Calculations on CsLu₃Cu₂Te₆ (C2/m, No. 12) with r2SCAN+rVV10 yield a cell volume per atom of 31 Å³ per atom.

Calculations on tungsten dinitride (P6₄22, No. 181) with r2SCAN yield an electron Fröhlich coupling constant of 0.370, an electron polaron binding energy Ep of 49 meV, a polaron mass for electrons of 0.33 mₑ, a hole–LO-phonon Fröhlich coupling αh of 0.734 and a polaronic binding energy of a hole of 98 meV.

Calculations on LiPu(HF₂)₂F₂ (P2₁/c, No. 14) with r2SCAN yield a conduction-band effective mass of 41.00 mₑ.

Calculations on LaCoAl₄ (Pmma, No. 51) with HSE06 + SOC yield an undoped electrical conductivity over relaxation time along the c axis at 300 K of 82 ×10¹⁸ per Ω m s, an undoped electrical conductivity over relaxation time along the c axis at 600 K of 85 ×10¹⁸ per Ω m s and an undoped electrical conductivity over relaxation time along the c axis at 900 K of 88 ×10¹⁸ per Ω m s.

With HSE06, we obtain for a CuGaTe₂ (110) (I-42d)/InAs (110) (F-43m) heterostructure a valence-band edge of CuGaTe₂ above that of InAs of 0.31 eV.

With r2SCAN, we obtain for CaIr2Al2 (P4/mbm) an unscreened plasma frequency of 4.74 eV, a r.m.s. Fermi speed of 7.46 ×10⁵ m/s, a product of electrical resistivity ρ and carrier mean free path λ of 16.8 ×10⁻¹⁶ Ω m², a lowest plasma frequency ωp of 4.65 eV, an ωp,max of 4.91 eV and a ρλ product along the best axis of 14.4 ×10⁻¹⁶ Ω m².

With r2SCAN with HSE06 band edges, we obtain for Sn_{Ga} in monoclinic gallium(III) sulfide (Wyckoff position 4a (0, 0.07, 0)) an unpaired-electron count n_unp at a net charge of +1 of 0.00, an unpaired-electron count n_unp at a net charge of 0 of 1 and an unpaired-electron count n_unp at a net charge of -1 of 0.00.

Calculations on a vanadium-on-Sn substitution in tetragonal strontium stannate with HSE06 yield a transition level ε(+/0) measured from the VBM of 1.87 eV, a transition level ε(+/0) measured down from the CBM of 1.61 eV, a transition level ε(0/−) measured from the VBM of 2.92 eV and a transition level ε(0/−) measured down from the CBM of 0.56 eV.

Calculations on Bi_{Mn} in Ca₂MnO₃ (P-3m1, No. 164) (1-in-4 replacement) with optPBE-vdW yield a maximum site-projected spin moment of 4.262 μB.

Calculations on Sr_{Hf}–Si_{Hf} in o-hafnium oxide (Pca2₁, No. 29) with PBE0 (remark: some electrons of Si_Hf–Sr_Hf(-4) may be the host's own) yield a transition level ε(2−/4−) measured from the VBM of 5.89 eV.

With r2SCAN+U shifted to the HSE06 gap, we obtain for CrGeNbO₆ (P4₂nm, No. 102) a no(589 nm) of 2.22 and a real part of the refractive index for E ∥ c at 589 nm of 2.37.

With r2SCAN+rVV10, we obtain for ZnO (10-10) (P6₃mc) on SrCaSn (100) (Pnma) a work of separation per unit area of 1.65 J/m^2, a shortest film–substrate distance of 2.26 Å and an interfacial dipole of 1.93 eV.

With r2SCAN, we obtain for EuIrSn2 (Cmcm) an average Bader volume per Eu atom of 20.0 Å3, an average Bader volume per Ir atom of 25.2 Å3 and an average Bader volume per Sn atom of 23.7 Å3.

Calculations on C₈H₁₄N₄NiO₈ (C2/c, No. 15) with HSE06 yield a calculated minimum direct band gap of 4.73 eV.

Calculations on Sr₂EuFeO₅ (Fmmm, No. 69) with r2SCAN+U shifted to the HSE06 gap yield a static refractive index n(0) of 2.11, an electronic dielectric constant of 4.44, an index of refraction at 589 nm of 2.47, a long-wavelength birefringence of 0.129, an optical birefringence at 589 nm of 0.478 and a photon energy at which the direct absorption coefficient reaches 1 μm⁻¹ of 2.20 eV.

With PBEsol, we obtain for Sc4BiTe3 (Pmmm) a cell volume per atom of 25 Å³ per atom.

Calculations on Ni₅Pt₆Sb (Immm, No. 71) with r2SCAN yield a Js of 0.39 T and a DOS spin polarization at EF of -55 %.

Calculations on neutral v_{Ir} (site 2 of 2) in NbWIr₆ (P-6m2, No. 187) (24-atom cell, μi = μi(pure element)) with PET-MAD-S 1.6 (machine-learned potential) yield a formation enthalpy of 2.6 eV.

Calculations on SrZn₅ (P6/mmm, No. 191) with r2SCAN yield a lowest zone-centre optic mode frequency (negative when imaginary) of 93.73 cm^-1.

Calculations on Cs₂KYAs₂ (Ibam, No. 72) with r2SCAN+rVV10 shifted to the HSE06 gap yield a n (E ∥ a, λ = 589 nm) of 2.69, a nb(589 nm) of 2.86 and a real part of the refractive index for E ∥ c at 589 nm of 3.01.

With r2SCAN, we obtain for La₂CuGa₁₀ (I4/mmm, No. 139) a ratio of absorption cross-section to particle volume for a small sphere suspended in water at wavelengths of 400 to 700 nm of 10 μm²/μm³ and a ratio of absorption cross-section to particle volume for a small sphere suspended in water at wavelengths of 700 to 1350 nm of 3.5 μm²/μm³.

With SG4, we obtain for MnGaSi (I4/mmm) (+1% biaxial strain in the (001) plane) a cell volume per atom of 13 Å³ per atom.

Calculations on N_{S} in Mg₂ZnS₃ (Cc, No. 9) (Wyckoff position 4a (0.38, 0.24, 0.62)) with r2SCAN with HSE06 band edges (remark: further charges may be stable) yield a zero-phonon line for electron capture in charge state 0 of 3.04 eV, a reorganization energy for electron capture by the q = 0 defect of 0.66 eV, an avg. phonon energy (e⁻ capture at q = 0) of 43 meV, a lower bound on the HR factor for electron capture at charge 0 of 15.5, a classical electron capture barrier for charge state 0 of 2.15 eV and a PL band maximum ħω_max for radiative capture of a CBM electron in charge state 0 of 2.38 eV.

Calculations on 1T-titanium disulfide with vdW-DF2 yield a calculated minimum direct band gap of 0.49 eV.

With HSE06, we obtain for ytterbium(III) sulfide (Pnma, No. 62) a calculated minimum direct band gap of 1.21 eV.

With r2SCAN, we obtain for HgCd₄Se₄Te (Imm2, No. 44) a formation energy from the elements of -0.6 eV per atom.

With HSEsol, we obtain for bixbyite gallium oxide a cell volume per atom of 10 Å³ per atom. Experimentally, Ga2O3 (C2/m) has a volume of 10.44 Å³/atom (273 K, diffraction).

With HSE12s, we obtain for the La₂CoNiO₆ (11-20) surface (R-3, No. 148) (film thickness 10.9 Å) (remark: doubtful: this k-mesh is coarse for a metal) a WF of 6.3 eV.

With r2SCAN+U, we obtain for KTl₂MoF₆ (Fm-3m, No. 225) a Mo–F nearest-neighbor distance of 2.05 Å, a K–F nearest-neighbor distance of 2.47 Å and a Tl–F nearest-neighbor distance of 3.21 Å.

Calculations on ZrRuFeSn (P-43m, No. 215) with HSE06 yield a unit-cell parameter a of 6.306 Å, a crystal density of 9.718 g/cm^3, a mean nearest-neighbour distance of 2.709 Å and an avg. distance from Ru to its 8 NNs of 2.751 Å.

Calculations on Sn2Sb2Te5 (P-3m1) with r2SCAN+rVV10 yield a Sn-projected ⟨ωph⟩ of 78 cm^-1, a Sb-projected ⟨ωph⟩ of 84 cm^-1 and a Te-projected ⟨ωph⟩ of 88 cm^-1.

Calculations on hexagonal perovskite barium nickelate with r2SCAN+U yield a calculated VBM–CBM gap of 1.9 eV.